We ran r2SCAN shifted to the HSE06 gap on Ca2BiInO6 [P21/c] and found that its refractive index in the long-wavelength limit is 2.11, its high-frequency dielectric constant is 4.45, its index of refraction n for 589 nm light is 2.23, its birefringence in the long-wavelength limit is 0.011, its Δn(589 nm) is 0.012 and its direct optical absorption onset E<sub>onset</sub> at 1 μm⁻¹ is 2.80 eV. We ran r2SCAN meta-GGA on monoclinic MnHC<sub>2</sub>O<sub>3</sub> [P2<sub>1</sub>/c] and found that its conduction-band effective mass is 4.00 mₑ. When tetragonal Ba<sub>3</sub>AlHO<sub>4</sub> [I4/mcm] is calculated with r2SCAN+rVV10, the magnetization M is 0.00 μB/atom. When trigonal Zr<sub>9</sub>O<sub>2</sub>N<sub>4</sub> [P-3c1] is calculated with r2SCAN meta-GGA, the CIE 1976 lightness is 72, the CIELAB red-green coordinate a* is 3, the color parameter b* is 3 and the CIE 1976 a,b chroma is 4. We ran r2SCAN meta-GGA on hexagonal Cr<sub>2</sub>GaC [P6<sub>3</sub>/mmc] and found that its Cr-3d N(E<sub>F</sub>) per eV per Cr atom is 0.60, its Ga-4s N(E<sub>F</sub>) per eV per Ga atom is 0.009, its Ga-4p N(E<sub>F</sub>) per eV per Ga atom is 0.14 and its C-2p N(E<sub>F</sub>) per eV per C atom is 0.083. We ran r2SCAN+rVV10 on an In<sub>4</sub>Sn<sub>3</sub>O<sub>12</sub>(01-1) [P-1]/ZrS<sub>2</sub>(0001) [P-3m1] stack and found that its separation work is 0.718 J m⁻², its d<sub>min</sub> (film–substrate) is 1.94 angstrom and its interfacial dipole is 0.133 eV. When electron carriers in rhombohedral LaY<sub>2</sub>ScSe<sub>6</sub> [R3] is calculated with HSE06 with spin–orbit coupling, the thermopower at 900 K for a doping level of 1e+18 cm⁻³ is -790 uV/K, the thermopower at 900 K for a doping level of 1e+19 cm⁻³ is -592 uV/K, the thermopower at 900 K for a doping level of 1e+20 cm⁻³ is -393 uV/K and the thermopower at 900 K for a doping level of 1e+21 cm⁻³ is -198 uV/K. When tetragonal Ba<sub>2</sub>MgTe<sub>2</sub>Cl<sub>2</sub> [I4/mmm] is calculated with GGA-PBEsol, the K<sub>0</sub> is 30 GPa. When monoclinic PdTe<sub>2</sub> [C2/m] is calculated with r2SCAN+rVV10, the Pd-4d N(E<sub>F</sub>) per eV per Pd atom is 0.35, the Te-5s N(E<sub>F</sub>) per eV per Te atom is 0.036 and the Te-5p N(E<sub>F</sub>) per eV per Te atom is 0.47. We ran r2SCAN+rVV10 on melt-quenched amorphous Si<sub>34</sub>Se<sub>66</sub> (at.%) (remark: a learned potential made the glass) and found that its specific heat capacity in the harmonic approximation at 500 K is 0.386 J g⁻¹ K⁻¹ and its specific heat capacity in the harmonic approximation at 600 K is 0.391 J g⁻¹ K⁻¹. When HfAg2Zn [Fm-3m] is calculated with GGA-PBEsol, the C<sub>44</sub> is 61.61 GPa, the unscreened plasma energy averaged over polarisation directions is 4.807 eV, the ρ<sub>0λ</sub> averaged over transport directions is 14.21 10⁻¹⁶ Ω m² and the isotropic Poisson ratio (VRH) is 0.413. We ran r2SCAN meta-GGA on LaYIn2 [Pmmm] and found that its La-5d N(E<sub>F</sub>) per eV per La atom is 0.66, its La-4f N(E<sub>F</sub>) per eV per La atom is 0.10, its Y-4d N(E<sub>F</sub>) per eV per Y atom is 0.72, its In-5s N(E<sub>F</sub>) per eV per In atom is 0.043 and its In-5p N(E<sub>F</sub>) per eV per In atom is 0.26. We ran r2SCAN+rVV10 on CsErSe2 [R-3m] and found that its conduction-band effective mass is 0.45 mₑ. We ran HSE06 hybrid DFT on the Si<sub>Hf</sub>-Si<sub>Hf</sub> complex in tetragonal HfSiO<sub>4</sub> [I4<sub>1</sub>/amd] and found that its (+3/+2) defect level above the top of the valence band is 0.40 eV, its (+3/+2) defect level below the bottom of the conduction band is 6.84 eV, its (+2/+1) defect level above the top of the valence band is 0.86 eV, its (+2/+1) defect level below the bottom of the conduction band is 6.38 eV, its (+1/0) defect level above the top of the valence band is 1.01 eV and its donor ionization energy (+1/0) is 6.23 eV. When pyrite-type OsSe<sub>2</sub> is calculated with GGA-PBEsol, the E<sub>form</sub> is -0.24 eV per atom. As measured, OsSe2 (Pa-3) has a formation enthalpy of -136 kJ/mol (powder, 298 K, torsion effusion decomposition pressures). We ran MACE-MPA-0 (machine-learned potential) on Ta4VMo [Amm2] (remark: without LO-TO splitting) and found that its maximum zone-center phonon frequency (no LO-TO splitting) is 193 cm⁻¹. We ran HSE06 hybrid DFT on trigonal InBPSb [P3m1] and found that its theoretical electronic band gap is 0.86 eV. When rhombohedral ordered Ba<sub>0.5</sub>Sr<sub>0.5</sub>Sn<sub>3</sub> [R-3m] is calculated with r2SCAN meta-GGA, the barium 5p occupation number per atom is 6.0, the occupied Ba 5p band center relative to the Fermi level is -13.80 eV, the tin 5s occupation number per atom is 1.7, the occupied Sn 5s band center relative to the Fermi level is -6.88 eV, the tin 5p occupation number per atom is 2.7 and the occupied Sn 5p band center relative to the Fermi level is -2.65 eV. We ran r2SCAN+rVV10 with HSE06 band edges on AlSb(111)B [F-43m] with a Pt<sub>2</sub>B(0001) [P6<sub>3</sub>/mmc] overlayer (remark: this method failed a lab check: a barrier's change between two metals on one substrate) and found that its barrier height Φ<sub>Bn</sub> is 0.995 eV and its barrier height Φ<sub>Bp</sub> is 0.559 eV. When hexagonal Nb<sub>3</sub>SnC<sub>2</sub> [P6<sub>3</sub>/mmc] is calculated with r2SCAN meta-GGA, the K<sub>0</sub> is 198 GPa. When melt-quenched amorphous H<sub>43</sub>Si<sub>57</sub> (density 1.706 g/cm³) is calculated with r2SCAN with HSE06's shift (remark: a learned potential made the glass; this method failed a lab check: refractive index), the real part of the refractive index at 633 nm is 2.919. When the As<sub>Ge</sub> defect in monoclinic Ge<sub>2</sub>SiS<sub>4</sub> [P2<sub>1</sub>/c] (4e site (0.03, 0.17, 0.28)) is calculated with r2SCAN+rVV10 with HSE06 band edges (remark: further charges may be stable), the zero-phonon line for hole capture in charge state -1 is 1.56 eV, the relaxation energy for hole capture in charge state -1 is 0.74 eV, the mean phonon energy ħω for hole capture at q = -1 is 16 meV, the lower bound on the Huang–Rhys factor S for hole capture in charge state -1 is 47.6, the classical barrier height E<sub>b</sub> for nonradiative h⁺ capture at q = -1 is 0.22 eV and the peak photon energy emitted if hole capture by the -1 charge state is radiative is 0.81 eV. We ran r2SCAN with spin–orbit coupling on trigonal Cr<sub>2</sub>C [P-3m1] and found that its Cr orbital magnetic moment (spin quantization axis along [0.50 1 0.03]) is -0.007 Bohr magnetons. When the Na<sub>Ti</sub> defect in monoclinic ordered Zr<sub>0.5</sub>Ti<sub>0.5</sub>Te<sub>2</sub> [P2/m] (1/4 substitution) is calculated with DFT-LDA, the DOS within ~0.4 eV of E<sub>F</sub> is 0.439 states/eV per atom. When rhombohedral CdGa<sub>4</sub>P<sub>4</sub>Se [R3m] ([1-100], [11-20] shear strain component = +3.6%) is calculated with HSE06 hybrid DFT, the theoretical direct band gap is 1.955 eV, the energy difference ΔE with respect to the unstrained lattice is 4.388 meV per atom and the τ<sub>shear</sub> is 1.792 GPa. When P-3m1 NiTe2(0001) on Pmn21 Cu2CdSiSe4(010) is calculated with r2SCAN+rVV10, the d<sub>min</sub> (film–substrate) is 2.60 angstrom and the interfacial dipole is -0.06 eV. We ran r2SCAN with spin–orbit coupling on cubic ScRh<sub>3</sub>C [Pm-3m] (remark: The undoped crystal's own electrons and holes change the coefficient by 10 μV/K or more up to 10²⁰ per cm³ at 300 K, up to 10²¹ at 600 K and up to 10²¹ at 900 K, and the second set's often at heavier doping and lower temperature too. Those values hang on the overlap, and on giving electrons and holes the same relaxation time. r2SCAN can close a real gap. HSE06 gives these bands no gap) and found that its intrinsic thermopower at 300 K with a scattering rate proportional to the density of states is 60 uV/K, its intrinsic thermopower at 600 K with a scattering rate proportional to the density of states is 17 uV/K and its intrinsic thermopower at 900 K with a scattering rate proportional to the density of states is -2 uV/K. We ran r2SCAN+rVV10 with HSE06 band edges on the TiNBr/InSe vdW heterojunction (remark: this method failed a lab check: barrier for holes) and found that its valence-band edge of InSe above that of TiNBr is 0.471 eV. When gamma-Ag2WO4 [Fd-3m] is calculated with vdW-DF2, the lattice parameter a is 9.667 angstrom. Experiment gives it a = 9.35 Å (powder). When K2Ag2Au [Immm] is calculated with r2SCAN meta-GGA, the electronic DOS at the Fermi energy is 0.23 per eV per atom. When rhombohedral AcNb<sub>6</sub>Cl<sub>18</sub> [R-3] is calculated with r2SCAN+rVV10, the electron DOS mass m<sub>de</sub> is 11 mₑ, the N<sub>C</sub> (300 K) is 8.8e+20 cm⁻³, the spacing of the two lowest conduction bands in the spin channel of the CBM is 0.92 eV, the exchange splitting between the conduction band minima of the two spin channels is 0.78 eV, the effective hole mass is 21 mₑ and the hole density-of-states effective mass is 4.6 mₑ. We ran SevenNet-l3i5 (machine-learned potential) on triclinic ordered Hf<sub>3</sub>Te<sub>0.75</sub>S<sub>0.25</sub> [P1] and found that its maximum phonon frequency at Γ (simulation cell) is 244.1 cm⁻¹.